Compound, Space group, System, Method, Remark, Result, experimental value
TbBO₃, Ama2, -, r²SCAN, -, electron effective mass mn* (density of states) 0.54 m_e; Nc at 300 K 1e+19 cm⁻³; ΔE to next CB 0.61 eV; hole effective mass mp* 1.8 m_e; density of states effective mass of holes 4.3 m_e; effective density of states for holes at T = 300 K 2.3e+20 cm⁻³, -
CoPdRh₂O₆, Cmmm, -, r2SCAN+U, -, average volume of cobalt atoms by Bader partitioning 10.0 Å³; average volume of palladium atoms by Bader partitioning 14.7 Å³; average volume of rhodium atoms by Bader partitioning 11.3 Å³; average volume of oxygen atoms by Bader partitioning 10.3 Å³, -
MnNiCuGa, F4̄3m, -, r²SCAN, -, local magnetic moment on Mn 3.61 μ_B; local magnetic moment on Ni 0.25 μ_B; local magnetic moment on Cu 0.04 μ_B; local magnetic moment on Ga -0.07 μ_B, -
Cu₂AlBSe₄, I4̄, -, GGA-PBEsol, -, volume per atom 19 Å^3/atom, -
SrFe₂AmO₆, Pmn2₁, -, r2SCAN+U, -, average volume of strontium atoms by Bader partitioning 15.2 Å³; average volume of iron atoms by Bader partitioning 7.4 Å³; average volume of americium atoms by Bader partitioning 15.9 Å³; average volume of oxygen atoms by Bader partitioning 12.0 Å³, -
BaSr4Pd, C2/m, -, r²SCAN, -, n(Ba 5p) per atom summed over filled states 6.0; normalized first moment of the occupied Ba 5p projected density of states about EF -14.70 eV; n(Pd 4d) per atom summed over filled states 9.7; normalized first moment of the occupied Pd 4d projected density of states about EF -2.77 eV, -
Sc3ZrCu4, P4/mmm, -, r²SCAN, -, T_MFA 252 K; Curie–Weiss θ 252 K; spin wave (SW) bandwidth WSW 323 meV, -
R-3m PtCoO2(0001) on R-3m Bi2Te2Se(0001), -, -, r2SCAN+rVV10, -, shortest distance across the interface 2.50 angstrom, -
Cr₃BO₆, Pnma, -, r2SCAN+U, -, volume per atom 9 Å^3/atom, volume 9.14 Å³/atom (diffraction)
InAg4Sn, C2/m, -, LDA, doubtful: it includes the strain energy of another functional's geometry, enthalpy of formation 0.0 eV/atom, -
YbPdCu4, F-43m, -, GGA-PBEsol, -, wavenumber of the lowest-lying optical phonon at the Brillouin zone centre (negative if imaginary) 100.6 1/cm, -
Sr₂Al(CO₃)F₅, P2₁/c, -, r²SCAN, -, "√⟨u_a²⟩ of C at 298 K 0.081 angstrom; C rms displacement from equilibrium along b, ⟨u_b²⟩^(1/2), at 298 K 0.096 angstrom; r.m.s. amplitude of thermal vibration of C along the c-axis at T = 298 K 0.087 angstrom; √⟨u_a²⟩ of O at 298 K 0.088 angstrom; O rms displacement from equilibrium along b, ⟨u_b²⟩^(1/2), at 298 K 0.129 angstrom; r.m.s. amplitude of thermal vibration of O along the c-axis at T = 298 K 0.096 angstrom", -
MnIrB₂, Amm2, "double counting: fixed, kelvin: 600", r2SCAN+DMFT at 600 K with a fixed double counting, -, share of the density of states projected onto magnetic ions at the poorer gap edge in dynamical mean-field theory (0 if there is no gap or a wide band sets it) 0.00 %, -
Na₂Pt₃Ga, R3̄m, -, r²SCAN, -, "optical dielectric constant (real part, 633 nm) -7.5; imaginary part of the dielectric constant at a wavelength of 633 nm 16", -
BaLaAuSe₂S, Cmcm, -, r2SCAN + spin-orbit coupling, -, thermopower of the undoped material at 900 K assuming DOS-proportional scattering -94 μV/K, -
BaLaAuS₃, Cmcm, electrons, r2SCAN + spin-orbit coupling, -, thermopower at 300 K for a doping level of 1e+18 cm⁻³ -531 μV/K; thermopower at 300 K for a doping level of 1e+19 cm⁻³ -335 μV/K; thermopower at 300 K for a doping level of 1e+20 cm⁻³ -157 μV/K; thermopower at 300 K for a doping level of 1e+21 cm⁻³ -45 μV/K, -
Cs2ZnSnTe4, I-42m, -, evGW0@PBEsol, -, calculated minimum vertical band gap 2.555 eV, -
SrAuAl₂Ge, I4mm, with the lattice vectors of SrAuIn₂Ge, BEEF-vdW, -, calculated E_gap 0.0 eV, -
Co₂Ir, Immm, -, r²SCAN, -, shear modulus G 106 GPa; tensile modulus 276 GPa; Poisson's ratio ν 0.30; ρ 13.9 g/cm3; incompressibility K 226 GPa; universal elastic anisotropy index 1.1, -
C₁₄H₁₄N₄O₆, P1̄, -, r2SCAN+rVV10, -, effective hole mass mh along the reciprocal axis a* 42 m_e, -
TaMo₂O₈, Cm, -, r2SCAN+U, -, EFG tensor eigenvalue Vzz for Ta 10.6 ×10²¹ V/m²; electric field gradient asymmetry η at the tantalum nucleus 0.90; absolute value of the nuclear quadrupole coupling constant of tantalum 809 MHz; highest zero-field quadrupole resonance frequency of the Ta nuclei 158 MHz, -
indium replacing germanium or silicon at the interface of Si₀.₅Ge₀.₅ grown on (001)-oriented germanium, -, at a coverage of 1.55 × 10¹⁴ atoms cm⁻², r²SCAN, the alloy is an ordered stand-in, "ΔE vs. main interface site (Ge site, Ge interior) -0.02 eV; energy change on moving the solute from the main interface site to a substitutional site in the 6th Ge atomic layer -0.01 eV; substitutional impurity energy in the third atomic plane of germanium, referenced to the principal interface site 0.00 eV; energy difference ΔE (substitutional site in the 2nd Ge atomic plane minus main interfacial site) 0.01 eV; relative energy when substituting for Ge in the first Ge atomic layer (main interface site = 0) 0.08 eV; E(Ge site, 1st atomic layer of Si₀.₅Ge₀.₅) − E(main interface site) 0.11 eV", -
Ba₃Y₄O₉, R32, -, r²SCAN, -, ρ 5.55 g/cm3; formation energy with respect to competing phases 24 meV/atom; cohesive energy Ec 6.47 eV/atom, -
Y4Sc, I4/m, -, PET-MAD-S 1.6 (machine-learned potential), -, wavenumber of the lowest-lying optical phonon at the Brillouin zone centre (negative if imaginary) 84.99 1/cm, -
PtCu₂Al, Pmm2, -, GGA-PBEsol, -, resistivity ρ at 300 K 7 micro-ohm cm, -
MgScAlTiO₆, R3, -, r²SCAN, -, net magnetic moment μ 0.0 μ_B/atom, -
Rb₃Mn₄F₁₂, Im3̄m, -, HSE, -, calculated spin-resolved band gap (one channel) 9.05 eV, -
CuGaGeS4, I-4, -, r²SCAN, -, rms vibrational amplitude of copper along a single axis at T = 0 K 0.052 angstrom; rms vibrational amplitude of gallium along a single axis at T = 0 K 0.044 angstrom; rms vibrational amplitude of germanium along a single axis at T = 0 K 0.040 angstrom; rms vibrational amplitude of sulfur along a single axis at T = 0 K 0.051 angstrom, -
Sr2Pt4Ga3Sb, P-4m2, -, r²SCAN, -, CIELAB lightness L* 84; a* coordinate in CIELAB color space -1; color parameter b* 10; chroma C* 10, -
La₄MgPd, F4̄3m, -, r²SCAN, -, shear modulus G 17.1 GPa; tensile modulus 45.0 GPa; Poisson's ratio ν 0.31; ρ 5.93 g/cm3; incompressibility K 40.1 GPa; universal elastic anisotropy index 0.05, -
V14MoRh, P4/mmm, -, r²SCAN, -, worst-axis ρ0λ 5.68 ×10⁻¹⁶ Ω m²; transport spin polarization Pt 1 %, -
garnet-type Na₃Li₃Cr₂F₁₂, -, -, r2SCAN+U, -, rms vibrational amplitude of sodium along a single axis at T = 0 K 0.069 angstrom; rms vibrational amplitude of lithium along a single axis at T = 0 K 0.080 angstrom; rms vibrational amplitude of chromium along a single axis at T = 0 K 0.041 angstrom; rms vibrational amplitude of fluorine along a single axis at T = 0 K 0.064 angstrom, -